* LaIr2SnSb (space group #129): r²SCAN zz component of the Sb electric-field-gradient tensor in its principal axis system -6.92 ×10²¹ V/m², asymmetry parameter η of the Sb EFG tensor 0.00, absolute value of eQV_zz/h at the antimony nucleus 90.9 MHz, highest Sb NQR frequency 27.3 MHz
* LiRhF4 (space group #65): HSE lowest optical-branch frequency at the BZ center (negative for an imaginary mode) 70.76 cm^-1
* La2Pd2Zn (space group #127): r²SCAN CIE 1976 lightness 78, CIE a* 2, CIELAB b* 9, CIE 1976 a,b chroma 9
* LaScRhSi2 (space group #119): r²SCAN optical reflectivity R at 450 nm 49 %, optical reflectivity R at 550 nm 52 %, optical reflectivity R at 633 nm 52 %, optical reflectivity R at 650 nm 50 %
* PbB2SnO6 (space group #148): r²SCAN lowest optical-branch frequency at the BZ center (negative for an imaginary mode) 83.09 cm^-1, one-third of the trace of the high-frequency dielectric tensor 3.697, polarization-averaged long-wavelength refractive index 1.923, Δn (ne − no) -0.087
* Mg2SeS (space group I-42d), electrons: HSE06 + SOC thermoelectric power at 300 K and a carrier density of 1e+18 cm⁻³ -308 μV/K, thermoelectric power at 300 K and a carrier density of 1e+19 cm⁻³ -131 μV/K, thermoelectric power at 300 K and a carrier density of 1e+20 cm⁻³ -34 μV/K
* Al3As2Sb (space group #156): r²SCAN-L hole effective mass (harmonic mean over directions) 0.267 m₀
* Zr3Pd2CuAl3 (space group #189): r²SCAN ρ × λ (worst axis) 38.4 ×10⁻¹⁶ Ω m²
* 1T-TiSe2 (space group P-3m1): LDA cell volume per atom 19.7 Å^3/atom; vs expt.: volume = 21.80 Å³/atom (diffraction)
* Ho5SiSe5 (space group #12), (010) face: r²SCAN work function φ 3.43 eV
* SbSe2 (space group #8): r²SCAN+rVV10 valence-band hole effective mass at an angle of 7° to c 0.26 m₀, hole eff. mass (b direction) 0.46 m₀, hole effective mass at 7° from the normal to the bc plane 1.5 m₀
* Gd3RuO7 (space group #63), (001) face, outermost layer half a plane of O, subsurface half a plane of GdRu, half a plane of O and Gd2O3: r²SCAN filled surface-state position with respect to the VB maximum 0.34 eV, mean in-plane tensile surface stress 0.5 N/m
* RbUO3 (space group #221): r²SCAN+U magnitude of ms(U) with SOC 0.88 μB
* CuSiF6·4H2O (space group #14): r²SCAN+U+rVV10 number of electrons in occupied 3d states per Cu atom 9.2, occupied Cu 3d band center relative to the valence band maximum -2.45 eV, number of electrons in occupied 1s states per H atom 0.3, occupied H 1s band center relative to the valence band maximum -6.83 eV, number of electrons in occupied 3p states per Si atom 0.6, occupied Si 3p band center relative to the valence band maximum -5.44 eV
* NaBaSc(BO3)2 (space group #148): r²SCAN average on-site IFC (Na) 38 N/m, average on-site IFC (Ba) 116 N/m, average on-site IFC (Sc) 272 N/m, average on-site IFC (B) 613 N/m, average on-site IFC (O) 304 N/m
* C18H14BrN3O2 (space group #2): r²SCAN + SOC spin-orbit-induced spin splitting in the valence band 0.00 meV, k-linear spin-splitting coefficient of the valence band 0.00 eV Å, spin-splitting energy ΔE (CB) 0.00 meV, spin-splitting coefficient α for conduction electrons 0.00 eV Å
* K3MnCrO8 (space group #160): r²SCAN hole effective mass in the ab plane 2.5 m₀
* LaPdBi (space group P63mc): HSE calculated band gap 0.00 eV; vs expt.: LaPdBi (F-43m): band gap = 0.05 eV (polycrystal, Arrhenius slope of high-temperature resistivity)
* Cs2PaAt6 (space group #225): r²SCAN+rVV10 calculated band gap 1.11 eV
* δ1-LiZnPO4, n-type carriers: r²SCAN + SOC (S²σ/τ)_max at T = 300 K 3.0 ×10¹⁰ W/(m K² s), (S²σ/τ)_max at T = 600 K 8.5 ×10¹⁰ W/(m K² s), (S²σ/τ)_max at T = 900 K 16 ×10¹⁰ W/(m K² s)
* ScCr6Si6 (space group #191): r²SCAN average Bader charge of Sc 1.57 e, average Bader charge of Cr 0.30 e, average Bader charge of Si -0.56 e
* In0.75Al0.25P0.9375Sb0.0625/InP heterojunction on a (001) InP substrate: HSE06 + SOC band offset CBM(InP) − CBM(In0.75Al0.25P0.9375Sb0.0625) -0.251 eV, band offset VBM(In0.75Al0.25P0.9375Sb0.0625) − VBM(InP) 0.100 eV, calculated band gap Eg of In0.75Al0.25P0.9375Sb0.0625 1.535 eV, calculated band gap Eg of InP 1.384 eV
* C11H15N3O3 (space group #4): r²SCAN+rVV10 shifted to the HSE06 gap calculated excess of the optical onset over the energy gap 0.02 eV, photon energy at which the direct absorption coefficient reaches 10 μm⁻¹ 2.81 eV, optical absorption coefficient for vertical transitions at a wavelength of 589 nm 0.00 per μm, η_max of an ideal 0.5 μm thick solar cell (direct transitions only) 6.1 %
* SrLaAgTe3 (space group #63), (010) face, outermost layer Sr, subsurface 2 Te: r²SCAN+rVV10 vertical relaxation of surface strontium (negative towards the centre of the slab) -0.75 Å
* Mg12AuIn3 (space group #123): r²SCAN Drude plasma frequency 6.51 eV, r.m.s. Fermi speed 9.93 ×10⁵ m/s, λ × ρ0 12.0 ×10⁻¹⁶ Ω m², lowest plasma frequency ωp 5.61 eV, largest principal value of ωp 6.92 eV, ρ0λ along the best axis 10.8 ×10⁻¹⁶ Ω m²
* Sb4SSeTe4 (space group Cm), sheet, 1 layer: r²SCAN+D3(BJ) cleavage energy Ecl 0.35 J m⁻²
* Rb2MoCl2F4 (space group #12): r²SCAN+U formation energy relative to the convex hull 0.0 meV/atom, ρ 3.51 g/cc
* ordered InSe2.5S0.5 (space group #1), uniaxial strain ε = +1% along [001]: rVV10 lowest optical-branch frequency at the BZ center (negative for an imaginary mode) 34.57 cm^-1
* K2BeVSe4 (space group Fddd): r²SCAN + SOC μ₀M_spin 0.05 T
* InP/In0.75Ga0.25As0.25P0.75 on InP(001): HSE06 + SOC band offset CBM(In0.75Ga0.25As0.25P0.75) − CBM(InP) -0.071 eV, band offset VBM(InP) − VBM(In0.75Ga0.25As0.25P0.75) -0.175 eV, calculated band gap Eg of InP 1.384 eV, calculated band gap Eg of In0.75Ga0.25As0.25P0.75 1.138 eV
* AuCuInGaTeSe3 (space group #1): PET-OMat-S (machine-learned potential) VRH shear modulus G 16.05 GPa, Young's modulus (Voigt–Reuss–Hill average) 42.88 GPa, largest normal-mode wavenumber at the simulation cell's Brillouin-zone center 219.8 cm^-1, AuCuInGaTe4–AuCuInGaSe4 mixing energy (I-4 endmembers as reference) 7.275 meV/atom, Poisson's ratio from the Hill-averaged bulk and shear moduli 0.335, longitudinal wave speed cL in a polycrystal 3.220 km/s
* Pd6AlSn (space group #123): r²SCAN cell volume per atom 15.3 Å^3/atom